Simulation summary

formula, space group, case, functional, remark, result, expt.
In2Ti4Hf2N, I4/mmm, -, DFT-r2SCAN, -, modulus of rigidity 57.5 GPa; E-modulus 149 GPa; Poisson's ratio 0.30; calculated density 8.38 g/cm3; K 123 GPa; universal anisotropy factor A_U 1.3, -
GaCaSrGeN, P21/m, holes in the valence band, HSE06 + spin-orbit coupling, -, maximum power factor divided by relaxation time at 300 K 7.2 ×10¹⁰ W/(m K² s); maximum power factor divided by relaxation time at 600 K 23 ×10¹⁰ W/(m K² s); maximum power factor divided by relaxation time at 900 K 40 ×10¹⁰ W/(m K² s), -
W2Ag2O7, P-1, "Ag vacancy, 2i site at (0.22, 0.83, 0.54)", r2SCAN with HSE06 band edges, further charges may be stable, ZPL position for electron capture by a center of charge 0 2.31 eV; reorganisation energy λ for electron capture by a centre of charge 0 0.38 eV; mean energy of the phonons coupled to electron capture by a center of charge 0 65 meV; classical CC-diagram barrier to nonradiative electron trapping by a defect of charge 0 2.50 eV; luminescence peak if a centre of charge 0 captures an electron radiatively 1.94 eV; full width at half maximum of the emission band at 300 K for electron capture at charge 0 0.40 eV, -
CuAlCl4, Pna21, -, r2SCAN and r2SCAN+rVV10, signs depend on the cell's orientation, electronic contribution to the Pockels coefficient r33 0.69 pm/V; electronic contribution to the Pockels coefficient r23 -0.38 pm/V; electronic contribution to the Pockels coefficient r51 -0.28 pm/V; electronic contribution to the Pockels coefficient r13 -0.28 pm/V; electronic contribution to the Pockels coefficient r42 -0.37 pm/V, -
ZrCrF6, I4/mmm, -, r2SCAN+U, -, conduction-band effective mass parallel to the ab plane 6.4 m_e, -
X1-Lu2SiO5, -, "Ge atom occupying a Si lattice site, 1 out of 4", DFT-HSE06, -, theoretical widest gap in the density of states around E_F 5.935 eV; theoretical occupied-unoccupied gap 5.935 eV, undoped Lu2SiO5 (C2/c): optical gap = 6.6 eV (8 K)
PdV5, Cmmm, under an applied pressure of 3 GPa, MEAM (force field), doubtful: it relaxed to a cell whose proportions differ from the given one's by over 8%, wavenumber of the lowest-lying optical phonon at the Brillouin zone centre (negative if imaginary) 141.4 1/cm, -
Fe2CoGe, F-43m, "neutral Ge vacancy, Ge-rich", DFT-r2SCAN, ends as Fe on Ge's site beside a vacancy of Fe, unrelaxed defect formation energy 2.88 eV; net moment change 3.2 μB, -
PtIrSr6Ba2, Fm-3m, -, DFT-r2SCAN, -, bare plasma frequency ω_pl 2.58 eV; root-mean-square Fermi velocity 3.71 ×10⁵ m/s; electrical resistivity times electron MFP 28.9 ×10⁻¹⁶ Ω m², -
Pd3PtSe4, P42/m, -, DFT-HSE06, -, theoretical band gap E_g 0.34 eV, -
film of Ti3AlC2(0001) (P63/mmc) on W2C(010) (Pbcn), -, -, r2SCAN+rVV10, -, ideal work of separation 4.99 J/m^2; shortest interfacial contact distance 2.15 Å; ΔΦ (Ti3AlC2 relative to W2C) 0.0751 eV, -
MnY2Se4, Fd-3m, for T = 600 K, r2SCAN+rVV10, -, frequency ω at which the normalized cumulative κ_L of 100 nm grains reaches 50% 44 1/cm; frequency ω at which the normalized cumulative κ_L of 100 nm grains reaches 90% 127 1/cm, -
AlPdHf2, P4/nmm, -, DFT-r2SCAN, -, d_NN(Hf–Pd) 2.75 Å; d_NN(Pd–Al) 2.78 Å; Hf–Hf nearest-neighbor distance 3.06 Å, -
Mg3NiPt2, Cmmm, -, DFT-r2SCAN, -, reflectivity (450 nm) 61 %; reflectivity (550 nm) 62 %; reflectivity (633 nm) 63 %; reflectivity (650 nm) 64 %, -
NbTiTe4, P2/m, -, r2SCAN+rVV10, -, total DOS at the Fermi energy calculated with SOC 0.60 per eV per atom, -
Al4Sb3As, P-43m, "Sb vacancy, optimal growth conditions for forming the defect", r2SCAN+rVV10 with HSE06 band edges, further charges may be stable, "formation energy (charge -3, Fermi level at VBM) 7.02 eV", -
Ni2YGe2(103) surface, I4/mmm, -, DFT-r2SCAN, -, DFT-r2SCAN H2O adsorption energy -0.82 eV; DFT-r2SCAN NH3 adsorption energy -1.03 eV; adsorption energy of H2O relative to that of NH3 at the r²SCAN level 0.203 eV, -
Ho2Cu2O5, Pna21, -, DFT-r2SCAN, -, modulus of rigidity 55.1 GPa; E-modulus 146 GPa; Poisson's ratio 0.32; calculated density 7.69 g/cm3; K 135 GPa; universal anisotropy factor A_U 0.38, -
Na7Ag5Sb4O16, P2, -, DFT-r2SCAN, -, average electron effective mass 0.47 m_e, -
SnSi3Ge4, Pm, "C atom occupying a Ge lattice site (site 6 of 8), 1 out of 16", LC-ωPBE, -, theoretical widest gap in the density of states around E_F 3.917 eV; theoretical occupied-unoccupied gap 3.917 eV, -
Al6ZnAs4Se2S2, I-4m2, -, r2SCAN+rVV10, -, theoretical band gap E_g 1.88 eV, -
K2Co(CO3)2·4H2O, P21/c, -, r2SCAN+U+rVV10 and HSE06, -, strongest infrared line wavenumber 2851 1/cm; I_IR of the strongest band 4009 km/mol; total IR intensity 26445 km/mol; highest infrared-active longitudinal optical mode frequency 3411 1/cm, -
NiK2I2Br2, Fmmm, -, r2SCAN+U+rVV10, -, V/N 35.7 Å³ per atom, -
Ga2AgZr2, C2/m, -, DFT-r2SCAN, -, mean Bader charge on zirconium atoms 1.38 e; mean Bader charge on silver atoms -0.90 e; mean Bader charge on gallium atoms -0.93 e, -